DFT results

Compound & Space group & Case & Functional & Remark & Result & observed \\
\hline
monoclinic Hf$_4$Zn$_2$O & C2/m, #12 & - & Eliashberg theory (on r²SCAN's linear response, with PBEsol's spin-orbit correction) & - & γ (r2SCAN, with SOC correction if any) 18.58 mJ/(mol K²); anisotropic Eliashberg T$_c$ (r2SCAN, with any spin-orbit correction) 3.8 K; λ$_e$-ph 0.71; superconducting critical temperature T$_c$ from the isotropic Eliashberg equations 3.7 K; relative spread of the superconducting gap over the Fermi surface (r2SCAN, with any SOC correction) 29 %; r2SCAN London penetration depth λ$_L$ in the clean limit, including any SOC correction 66 nm & - \\
wurtzite BeO & P63mc & - & WC & - & calculated electronic band gap 7.5 eV & band gap = 10.6 eV (wurtzite) \\
cubic MnIr$_7$(111) slab & Fm$\bar{3}$m, #225 & - & RPBE & - & energy of hydrogen adsorption with the revised Perdew–Burke–Ernzerhof (RPBE) functional -0.407 eV & - \\
SrCrCoPdP3 & P4mm & - & r2SCAN meta-GGA & - & mass density 5.13 g/cc; energy relative to the most stable decomposition products 278 meV per atom; cohesion energy 3.99 eV per atom; density of states at the Fermi level 0.23 per eV per atom & - \\
tetragonal Mn$_2$CuGa$_4$ & I4/mmm, #139 & - & r²SCAN + spin-orbit coupling & - & orbital moment of Cu for c-axis magnetisation 0.003 μB; orbital moment of Cu for a-axis magnetisation 0.005 μB & - \\
monoclinic Sr$_2$Ca$_2$Mg$_2$AsP$_3$ & Cm, #8 & strained +2.25% in shear between [001] and [010] & DFT (PBEsol) & - & lowest ω$_{opt}$(Γ) (< 0 if imaginary) 81.72 1/cm & - \\
YOsB4 & Pbam & - & r2SCAN meta-GGA & - & real part ε$_1$ of the complex permittivity for 633 nm light 9.6; absorptive part ε$_2$ of the complex permittivity for 633 nm light 11 & - \\
GaN (0001) with a V$_2$H overlayer & - & - & r²SCAN with HSE06 band edges & this method failed its lab check & Schottky barrier Φ$_n$ 0.97 eV; Schottky barrier Φ$_p$ 2.18 eV & - \\
TbInO3 & P63cm & - & DFT (PBEsol) & - & mean atomic volume 14 Å^3/atom & volume = 14.14 Å³/atom (273 K, diffraction) \\
NiRuGe2 & P21/m & - & DFT (PBEsol) & - & DOS near E$_F$ (about ±0.2 eV) 0.498 states/eV per atom & - \\
tetragonal HfTiNi$_2$Ge$_4$ & P4mm, #99 & - & r2SCAN meta-GGA & - & density of states at the Fermi level with spin-orbit coupling 0.58 per eV per atom & - \\
tetragonal Cs$_2$AcPu$_2$O$_7$ & I4/mmm, #139 & - & r²SCAN+U & - & plutonium site moment 3.08 μB & - \\
In4GeS4 & Pa-3 & - & r2SCAN meta-GGA & - & calculated electronic band gap 1.6 eV & - \\
cubic Ti$_6$AgAu & Pm$\bar{3}$, #200 & - & LAK & - & DOS near E$_F$ (about ±0.4 eV) 1.113 states/eV per atom; mixing enthalpy with respect to Pm$\bar{3}$n Ti$_3$Au and Pm$\bar{3}$n Ti$_3$Ag 2.932 meV per atom & - \\
tetragonal CaNi$_4$GeP$_2$ & P4/mmm, #123 & - & HSE06 hybrid DFT & - & lowest ω$_{opt}$(Γ) (< 0 if imaginary) 114.3 1/cm & - \\
monoclinic CsLaTiO$_4$ & P2$_1$/m, #11 & - & r2SCAN meta-GGA & - & mean atomic volume 21 Å^3/atom & - \\
rhombohedral Lu$_5$C & R$\bar{3}$m, #166 & - & SG4 & - & mean atomic volume 24 Å^3/atom & - \\
orthorhombic Co$_4$Hf$_2$Si$_3$Ge & Amm2, #38 & - & DFT (PBEsol) & - & mean atomic volume 13 Å^3/atom & - \\
triclinic Sr$_3$Ga$_4$O$_9$ & P$\bar{1}$, #2 & - & the Bethe-Salpeter equation (on r²SCAN's bands, from G0W0's gap) & - & calculated optical gap (first bright exciton, based on the G₀W₀ band gap) 5.05 eV & - \\
Nb7B4C4 & Immm & - & r2SCAN meta-GGA & - & interband imaginary permittivity ε″ at 3 eV 20; interband imaginary permittivity ε″ at 5 eV 12 & - \\
tetragonal Sc$_2$MgAu$_3$ & P4/mmm, #123 & - & r2SCAN meta-GGA & - & lightness (L*) 79; a* 4; yellowness (b*) 16; C* 16 & - \\
tetragonal AgAlGeS$_4$ & I$\bar{4}$, #82 & - & r2SCAN meta-GGA & - & minimum Ge–S interatomic distance 2.23 Å; minimum Al–S interatomic distance 2.26 Å; minimum Ag–S interatomic distance 2.55 Å & - \\
orthorhombic Mo$_5$Cr & Cmmm, #65 & - & r2SCAN meta-GGA & - & unscreened Drude plasma energy 6.17 eV; minimum principal-axis bare plasma energy ħω_p,min 5.54 eV; energy of the lowest plasmon mode 11.09 eV; solar-weighted absorptance of an optically thick sample 34 %; VLT (10 nm film) 13 %; hyperbolic window width 0.00 eV & - \\
Nb14WMo & Cmmm & - & r2SCAN meta-GGA & - & reflectance (λ = 450 nm) 58 %; reflectance (λ = 550 nm) 57 %; reflectance (λ = 633 nm) 58 %; reflectance (λ = 650 nm) 58 % & - \\
trigonal MgCdZnO$_3$ & P3m1, #156 & at a pressure of 10 GPa & DFT (PBEsol) & - & lowest ω$_{opt}$(Γ) (< 0 if imaginary) 27.19 1/cm & - \\
monoclinic Al$_2$Te$_5$ & C2/m, #12 & electron carriers & r²SCAN + spin-orbit coupling & The undoped crystal's own electrons and holes change the coefficient by 10 μV/K or more up to 10¹⁸ per cm³ at 900 K, and the second set's often at heavier doping and lower temperature too. Those values hang on the gap, and on giving electrons and holes the same relaxation time. r2SCAN usually makes a gap too narrow. HSE06 gives these bands a gap of 1.38 eV & Seebeck coefficient α for a doping density of 1e+18/cm³ at 900 K -609 μV K⁻¹; Seebeck coefficient α for a doping density of 1e+19/cm³ at 900 K -426 μV K⁻¹; Seebeck coefficient α for a doping density of 1e+20/cm³ at 900 K -242 μV K⁻¹; Seebeck coefficient α for a doping density of 1e+21/cm³ at 900 K -114 μV K⁻¹ & - \\
Y2TiTe4 & C2/m & - & r²SCAN+rVV10 & - & calculated electronic band gap 0.4 eV & - \\
orthorhombic LiSr$_2$Ge$_3$ & Fmmm, #69 & hole carriers & HSE06 + spin-orbit coupling & - & Seebeck coefficient α for a doping density of 1e+18/cm³ at 900 K -22 μV K⁻¹; Seebeck coefficient α for a doping density of 1e+19/cm³ at 900 K -22 μV K⁻¹; Seebeck coefficient α for a doping density of 1e+20/cm³ at 900 K -19 μV K⁻¹; Seebeck coefficient α for a doping density of 1e+21/cm³ at 900 K 6 μV K⁻¹ & - \\
hexagonal BaZnGe & P6$_3$/mmc, #194 & +2.4% biaxial strain in (0001), no Poisson relaxation & HSE06 hybrid DFT & - & lowest ω$_{opt}$(Γ) (< 0 if imaginary) 61.84 1/cm & - \\
ZnTe & - & As$_{\mathrm{i}}$ diffusion, +1 charge state & HSE06 hybrid DFT & this method missed its lab check & 3D migration barrier 0.77 eV & - \\
orthorhombic Sc$_2$Ni$_2$Pd$_7$Zn$_7$ & Cmmm, #65 & - & r2SCAN meta-GGA & - & mass density 9.17 g/cc; energy relative to the most stable decomposition products 28 meV per atom; cohesion energy 3.72 eV per atom; density of states at the Fermi level 0.31 per eV per atom & - \\
orthorhombic CoPt$_2$Zn & Pmmm, #47 & - & r2SCAN meta-GGA & - & density of states at the Fermi level with spin-orbit coupling 0.37 per eV per atom; E$_{coh}$ with spin-orbit coupling 4.44 eV per atom & - \\